shandite-type Ni3Sn2S2 (R-3m) (at 2.5 GPa) was studied in PBEsol, where its lattice parameter a equals 5.364 Å, its unit cell dimension c equals 12.97 Å, its density equals 7.364 g/cc, its mean distance to the closest neighbouring atom equals 2.306 Å, its smallest first-neighbour distance of nickel equals 2.160 Å and its maximum distance from Ni to its first-shell neighbors equals 2.160 Å. Measurements on Ni3Sn2S2 (R-3m) at ambient pressure find a = 5.459, c = 13.169 Å (diffraction). Measurements on Ni3Sn2S2 (rhombohedral, R-3m) at ambient pressure find a density of 6.97 g/cm³ (calculated from X-ray cell). Within PBE, rock-salt NaBr (uniaxial strain ε = +3% along [001]) is found to have a static relative permittivity of 7.9. Experiment gives unstrained NaBr (Fm-3m) a static permittivity of 6.4. zinc-blende ZnSe was studied in PW91, where its volume per atom equals 23.4 Å³/atom. In experiments on it, the volume is 22.76 Å³/atom (diffraction). A two-dimensional crystal of GeSSe (P2/m, monoclinic) (2-layer slab) was studied in PBE+D3(BJ), where its cleavage energy equals 0.37 J m-2. La2NiCoO6 (P21/c) was studied in HSE06, where its highest magnetic moment on any atom equals 1.63 Bohr magnetons, its volume magnetization μ0M equals 0.31 T and its min(E_non-FM) − EFM equals 31 meV per magnetic atom. Ba2SrAl3Si3H3 (R3) was studied in PBEsol (remark: doubtful), where its static relative permittivity equals 20.1. Within PBEsol, ZrSiC2 (P3m1) (remark: doubtful) is found to have an orientationally averaged electronic relative permittivity εr,∞ of 15.42, an isotropic average of the lattice thermal conductivity tensor at 300 K of 35.36 W/(m·K), a lattice contribution to the thermal conductivity normal to the c axis at 300 K of 42.92 W/(m·K), a lattice contribution to the c-axis thermal conductivity at 300 K of 20.25 W/(m·K), a mean phonon thermal conductivity κph at 300 K, excluding phonon-isotope scattering of 37.36 W/(m·K) and a long-wavelength index of refraction (isotropic average) of 3.926. Within HSE06, AlPO4 (I-4, tetragonal) is found to have a magnetization M of 0.00 μB/atom. GaSb doped to 10^18.95 cm⁻³ with beryllium and grown at 600 °C with the anion chemical potential a fraction 0.5 of the way from the anion-poor to the anion-rich limit was studied in VASP (PBEsol with hybrid band edges) (remark: in holes, at the solubility limit), where its base-10 logarithm of the doping limit per cm³ equals 19.74. Within r²SCAN+rVV10, KAu2Bi (P4/nmm, tetragonal) is found to have a volume per atom of 28.1 Å³/atom. baddeleyite-type TiO2 (P21/c, monoclinic) was studied in PBE, where its density equals 4.44 g/cc, its E_hull (compound itself excluded from the hull) equals 70 meV atom⁻¹ and its cohesive energy equals 6.83 eV atom⁻¹. Experimentally, TiO2 (P21/c) has a density of 4.72 g/cm³ (akaogiite). Experimentally, TiO2 (phase not stated) has a cohesive energy of 6.45 eV per atom (heats of formation). Within PBE, NdAsTe (I4/mmm, tetragonal) is found to have a ΔEf of -1.15 eV atom⁻¹. Within r²SCAN+rVV10, t-PtBi2 is found to have a computed Eg of 0.00 eV. As measured, it has a band gap of 0 eV (trigonal layered, metallic, no gap). Within r²SCAN+rVV10, a BeW2S7(100) slab (C2, monoclinic) is found to have a surface energy σ of 0.29 J m-2. InCu2Sb (P-6m2, hexagonal) was studied in vdW-DF-cx, where its ΔEf equals 0.07 eV atom⁻¹. Within PBEsol with the coupling to phonons, KIn2 (Imma, orthorhombic) is found to have an electronic specific heat coefficient γ of 8.77 mJ/(mol K²).